DFT results

crystal  symmetry  case  measured  theory  result
Fe5 Mn5 Si6  Amm2, #38  -  -  r²SCAN+DMFT at 600 K with a fixed double counting  visible light transmittance of a 10 nm metal film (DMFT) 30 %; calculated paramagnetic-state gap in the dynamical mean-field theory calculation of optical properties 0.0 eV; ratio of DMFT to DFT optical spectral weight up to 0.5 eV 105 %; DMFT absorption coefficient at 5000 nm 22.5 per μm; reflectivity at 5000 nm (DMFT) 80 %; solar absorptance α$_s$ of a planar surface (DMFT) 48.2 %
LiRuTeO6  P42nm  -  -  r2SCAN  Ru spin moment magnitude (with SOC) 1.48 μB; O spin moment magnitude (with SOC) 0.11 μB
Ga1 O6 Sc3  R$\bar{3}$, #148  small electron polaron  -  r2SCAN  polaron binding energy 0.24 eV; trap level below the conduction band edge 0.78 eV; distortion energy E$_{dist}$ 0.54 eV
Ag1 Rb1 S1 Se2 Zr1  P2$_1$/m, #11  -  -  HSE06  calculated direct band gap 1.27 eV; calculated SOC-corrected band gap 1.14 eV
As1 F3 I1 K1  P$\bar{1}$, #2  -  -  r2SCAN  calculated VBM–CBM gap 3.89 eV
ScNbSi2  P2/c  -  -  r2SCAN  single-crystal elastic constant C46 -1.3 GPa
Ge1 P4 Sn1 Zn2  I$\bar{4}$, #82  -  -  r²SCAN+rVV10  density 4.40 g cm⁻³; energy relative to competing phases 7 meV per atom; cohesive energy (E$_{coh}$) 3.40 eV atom⁻¹
Ba2 Bi1 In1 O1  P2$_1$/m, #11  -  -  r²SCAN+rVV10  rms displacement u$_{rms}$ of Bi along [100] at T = 298 K 0.112 Å; r.m.s. amplitude of vibration of bismuth parallel to the b axis at 298 K 0.105 Å; rms displacement of Bi along c at 298 K 0.128 Å; rms displacement u$_{rms}$ of O along [100] at T = 298 K 0.115 Å; r.m.s. amplitude of vibration of oxygen parallel to the b axis at 298 K 0.115 Å; rms displacement of O along c at 298 K 0.126 Å
Ba2 La1 O6 Pu1  P2$_1$/c, #14  -  -  r²SCAN+U  average Bader volume per Ba atom 24.4 Å^3; average Bader volume per La atom 18.2 Å^3; average Bader volume per Pu atom 14.6 Å^3; average Bader volume per O atom 15.4 Å^3
film of FeCo(110) on Fe(110)  -  -  -  r²SCAN+rVV10  work per unit area to separate the interface into two free surfaces 5.96 J m-2; minimum atom–atom distance between film and substrate 2.45 Å; contact potential difference Φ(FeCo) − Φ(Fe) -0.03 eV
Ag5 Ba2 Lu1 S6  C2/m, #12  -  -  r2SCAN  electron effective mass along b 0.33 m_e; effective electron mass at 5° to the [10$\bar{1}$] direction 0.55 m_e; effective electron mass at 17° to the [101] direction 1.2 m_e
B2 Co1 O16 S4  P2$_1$/c, #14  (1 0 $\bar{2}$)-oriented surface, terminated by a half-occupied layer of O, with a half-occupied layer of O and S beneath  -  r²SCAN+U  Δz of surface O (positive away from the slab center) 0.00 Å
Pd3 Rh1 Te6  R3, #146  -  -  r2SCAN  volume-normalized absorption cross section of a small nanosphere in water (400–700 nm) 18 μm²/μm³; volume-normalized absorption cross section of a small nanosphere in water (700–1350 nm) 5.8 μm²/μm³
Cs1 Mn1 Sb1  P4/nmm, #129  -  -  r2SCAN  magnetic transition temperature (MFA) 702 K; θ$_{CW}$ -1170 K; magnon bandwidth W 76 meV; lowest magnon propagation speed 7.6 km/s
Ba2AgZn2Al  Ibam  -  -  r2SCAN  intraband plasma frequency 3.11 eV; rms electron group velocity at E$_F$ 4.38 ×10⁵ m/s; figure of merit ρ$_{0λ}$ 23.5 ×10⁻¹⁶ Ω m²; lowest plasma frequency ω$_p$ 1.67 eV; max. plasma freq. 3.70 eV; ρ$_{0λ}$ along the best axis 17.2 ×10⁻¹⁶ Ω m²
vanadium (V)  Im$\bar{3}$m, #229  -  volume = 13.72 Å³/atom (diffraction)  r²SCAN+rVV10  mean atomic volume 13.2 Å³ per atom